Ba₄InSbO₈ (space group Cmmm, No. 65) was studied in r2SCAN, where its frequency ω of the strongest infrared-active mode equals 353 cm^-1, its integrated IR intensity (strongest peak) equals 1546 km/mol, its infrared intensity sum equals 9816 km/mol and its wavenumber of the highest-lying longitudinal polar phonon equals 678 cm^-1. Fe₇Pt (space group Cmmm, No. 65) ((010) in-plane biaxial strain of +2%) was studied in PBEsol, where its DOS within ~0.2 eV of EF equals 0.992 states/eV per atom, its spin polarization near EF equals 10.98 %, its highest spin magnetic moment among all atomic sites equals 2.625 μ_B and its average of the two in-plane principal stresses (tension taken as positive) equals 6.884 GPa. Ca2Zn2GeSn (space group P-6m2) was studied in PET-OMat-S (machine-learned potential), where its volume equals 23.4 A^3/atom. Within PBEsol, HgCd₃Se₃Te (space group P3m1, No. 156) (with the lattice vectors of HgZn₃Se₃Te) is found to have a frequency of the lowest Γ-point optical mode (negative values denote imaginary frequencies) of -27.88 cm^-1. Within r²SCAN+rVV10, K₂CrNpSe₄ (space group P2/m, No. 10) is found to have a local magnetic moment on Cr of 3.22 μ_B and a local magnetic moment on Np of 3.58 μ_B. Within HSE06, RbCu₂P₂S₆ (space group P-1, No. 2) is found to have a calculated direct band gap of 0.61 eV. Within r2SCAN, CdZn₃O₄ (space group R-3m, No. 166) is found to have a calculated band gap Eg of 0.87 eV. Experimentally, CdZn3O4 (alloy, P63mc) has a band gap of 2.46 eV (film, near-band-edge luminescence). Within r2SCAN, Na₄MoSe₅ (space group I4, No. 79) is found to have a net magnetic moment μ of 0.00 μ_B/atom.